- Co–Zr–Ni glass (73 at.% Co, 15 at.% Zr and 12 at.% Ni): r²SCAN (remark: a learned potential made the glass; some cells are partly ordered) vibrational entropy S_vib at 300 K 3.78 k_B per atom, zero-point energy (ZPE) 33.9 meV/atom
- Ni2NbGa (space group P63/mmc): r²SCAN energy above the convex hull 0.0 meV/atom, cohesive energy 5.04 eV per atom, density of states at the Fermi level 0.59 per eV per atom, band value of the electronic specific heat coefficient 5.56 mJ/(mol K²), mass density 8.70 g/cm³ [experiment: Ni2NbGa (Heusler, Fm-3m): Sommerfeld coefficient 6.48 mJ/(mol K²)]
- InPd2O4 (space group I4_1/a): r²SCAN energy above the convex hull 32 meV/atom, cohesive energy 4.15 eV per atom, density of states at the Fermi level 0.19 per eV per atom, band value of the electronic specific heat coefficient 3.15 mJ/(mol K²), mass density 8.19 g/cm³
- Ba7GaB6O18 (space group R-3): r²SCAN energy above the convex hull 11 meV/atom, cohesive energy 6.17 eV per atom, density of states at the Fermi level 0.39 per eV per atom, band value of the electronic specific heat coefficient 29.1 mJ/(mol K²), mass density 4.89 g/cm³
- Sn2RuSc2 (space group C2/m): r²SCAN energy above the convex hull 96 meV/atom, cohesive energy 4.75 eV per atom, density of states at the Fermi level 0.45 per eV per atom, band value of the electronic specific heat coefficient 5.30 mJ/(mol K²), mass density 6.63 g/cm³, formation energy with SOC -0.577 eV per atom
- RbBa2La18Cu32Au6 (space group R-3m): r2SCAN, harmonic band-edge frequency ratio f_upper/f_lower of the first phononic bandgap calculated with r2SCAN (1 if no gap exists) 1, vibrational zero-point energy at the r²SCAN level 19.4 meV/atom, entropy of lattice vibrations at 298 K at the r2SCAN level 2631 J/(mol K)
- AuCu3-type In3Sc (space group Pm-3m): r2SCAN, harmonic band-edge frequency ratio f_upper/f_lower of the first phononic bandgap calculated with r2SCAN (1 if no gap exists) 1, vibrational zero-point energy at the r²SCAN level 20.9 meV/atom, entropy of lattice vibrations at 298 K at the r2SCAN level 170.0 J/(mol K)
- AlZn2Ni5 (space group I4/mmm): r²SCAN energy above the convex hull 30 meV/atom, cohesive energy 4.03 eV per atom, density of states at the Fermi level 0.54 per eV per atom, band value of the electronic specific heat coefficient 10.08 mJ/(mol K²), mass density 8.31 g/cm³
- manganese(II) tantalate (MnTa2O6) (space group Pbcn): r2SCAN+U Cv (T = 50 K) 25.2 J/(mol K), Cv (T = 100 K) 71.1 J/(mol K), Cv (T = 200 K) 135.0 J/(mol K), Cv (T = 298 K) 169.2 J/(mol K), Cv (T = 600 K) 207.0 J/(mol K), Cv (T = 1000 K) 217.8 J/(mol K)
- Au6Ag3Mn (space group P-1): r²SCAN energy above the convex hull 23 meV/atom, cohesive energy 3.36 eV per atom, density of states at the Fermi level 0.28 per eV per atom, band value of the electronic specific heat coefficient 6.6 mJ/(mol K²), mass density 15.01 g/cm³, formation energy with SOC -0.120 eV per atom
- ReCe2C2 (space group Pnma): r²SCAN energy above the convex hull 0.0 meV/atom, cohesive energy 6.53 eV per atom, density of states at the Fermi level 0.93 per eV per atom, band value of the electronic specific heat coefficient 10.95 mJ/(mol K²), mass density 9.37 g/cm³, formation energy with SOC -0.387 eV per atom
- NbTa2 (space group P4/nmm): PBEsol+DMFT γel 9.648 mJ/(mol K²)
- NaI·2H2O (space group P-1): r2SCAN+rVV10 vib. entropy (50 K) 28.0 J/(mol K), vib. entropy (100 K) 66.4 J/(mol K), vib. entropy (200 K) 129.6 J/(mol K), vib. entropy (298 K) 176.0 J/(mol K), vib. entropy (600 K) 272.8 J/(mol K), vib. entropy (1000 K) 352.0 J/(mol K) [experiment: standard entropy 196 J/(mol K) for NaI(H2O)2 (298 K)]
- Pd5In3: r²SCAN volume change vs. the unreacted elements -12.8 %, enthalpy of formation -454.4 kJ/mol, E_hull (compound itself excluded from the hull) -10.4 kJ/mol
- indium(III) tungstate (In2W3O12) (space group Pbcn): r²SCAN vib. entropy (50 K) 56 J/(mol K), vib. entropy (100 K) 143 J/(mol K), vib. entropy (200 K) 296 J/(mol K), vib. entropy (298 K) 413 J/(mol K), vib. entropy (600 K) 661 J/(mol K), vib. entropy (1000 K) 864 J/(mol K)
- Cr3B4 (space group Immm): r²SCAN Cv (T = 50 K) 4.9 J/(mol K), Cv (T = 100 K) 31.5 J/(mol K), Cv (T = 200 K) 81.2 J/(mol K), Cv (T = 298 K) 114.1 J/(mol K), Cv (T = 600 K) 154.0 J/(mol K), Cv (T = 1000 K) 166.6 J/(mol K)
- Pa2BiS6 (space group P-3): r2SCAN+rVV10, harmonic band-edge frequency ratio f_upper/f_lower of the first phononic bandgap calculated with r2SCAN (1 if no gap exists) 1.09, vibrational zero-point energy at the r²SCAN level 33.4 meV/atom, entropy of lattice vibrations at 298 K at the r2SCAN level 299.7 J/(mol K)
- AgCuTiF8 (space group P3m1): PBEsol+DMFT γel 40.06 mJ/(mol K²)
- Ce2PbK3S6 (space group C2/m): r2SCAN+rVV10 energy above the convex hull 0.0 meV/atom, cohesive energy 4.53 eV per atom, density of states at the Fermi level 0.90 per eV per atom, band value of the electronic specific heat coefficient 25.3 mJ/(mol K²), mass density 4.02 g/cm³, formation energy with SOC -1.757 eV per atom
- RhPdIn2 (space group P4/mmm), P4/mmm order with 33% unlike pairs: PBEsol+DMFT γel 5.684 mJ/(mol K²)
- TaCoAl (space group P-62m): r²SCAN energy above the convex hull 109 meV/atom, cohesive energy 5.77 eV per atom, density of states at the Fermi level 0.13 per eV per atom, band value of the electronic specific heat coefficient 0.90 mJ/(mol K²), mass density 10.44 g/cm³, formation energy with SOC -0.347 eV per atom
- Si-La-O-N glass (cation ratio Si:La = 65:35, N/(N+O) = 0.55): r2SCAN+rVV10 (remark: a learned potential made the glass) vibrational entropy S_vib at 300 K 1.98 k_B per atom, zero-point energy (ZPE) 89.6 meV/atom
- HfPd4Zn2Ga (space group P4/mmm): r²SCAN energy above the convex hull 65 meV/atom, cohesive energy 4.19 eV per atom, density of states at the Fermi level 0.45 per eV per atom, band value of the electronic specific heat coefficient 8.48 mJ/(mol K²), mass density 11.05 g/cm³, formation energy with SOC -0.621 eV per atom
- Ga3Ni4Ge (space group R3): r2SCAN, harmonic, at constant volume constant-volume heat capacity at 298 K (r2SCAN, harmonic approximation) 186.4 J/(mol K)
- Co2ZrP2 (space group P-3m1), uniaxially strained by +1% along [11-20]: PBEsol+DMFT γel 14.330 mJ/(mol K²)
- Mn2NiCuSb2 (space group R3m): r²SCAN energy above the convex hull 2 meV/atom, cohesive energy 3.62 eV per atom, density of states at the Fermi level 0.17 per eV per atom, band value of the electronic specific heat coefficient 2.34 mJ/(mol K²), mass density 7.34 g/cm³, formation energy with SOC -0.262 eV per atom
- PtZrSi2 (space group Cmcm): r²SCAN energy above the convex hull 42 meV/atom, cohesive energy 6.06 eV per atom, density of states at the Fermi level 0.16 per eV per atom, band value of the electronic specific heat coefficient 1.48 mJ/(mol K²), mass density 8.66 g/cm³, formation energy with SOC -0.882 eV per atom
- Pt3In7 phase: r²SCAN volume change vs. the unreacted elements -6.64 %, enthalpy of formation -517.8 kJ/mol, E_hull (compound itself excluded from the hull) 10.2 kJ/mol
- IrCo3Zn2S8 (space group P-43m): r2SCAN, harmonic band-edge frequency ratio f_upper/f_lower of the first phononic bandgap calculated with r2SCAN (1 if no gap exists) 1.02, vibrational zero-point energy at the r²SCAN level 49.7 meV/atom, entropy of lattice vibrations at 298 K at the r2SCAN level 319 J/(mol K)
- iron monoaluminide (FeAl) (space group Imma): PBEsol+DMFT γel 24.32 mJ/(mol K²)
- InNi2La2 (space group Cmmm): r²SCAN energy above the convex hull 0.0 meV/atom, cohesive energy 4.37 eV per atom, density of states at the Fermi level 0.65 per eV per atom, band value of the electronic specific heat coefficient 7.65 mJ/(mol K²), mass density 7.32 g/cm³ [experiment: InNi2La2 (P4/mbm): Sommerfeld coefficient 13 mJ/(mol K²) (from 1 to 4 K, from the heat capacity, on single crystals)]
- Mg2VSbO6 (space group R3): r²SCAN vib. entropy (50 K) 4 J/(mol K), vib. entropy (100 K) 24 J/(mol K), vib. entropy (200 K) 88 J/(mol K), vib. entropy (298 K) 153 J/(mol K), vib. entropy (600 K) 300 J/(mol K), vib. entropy (1000 K) 421 J/(mol K)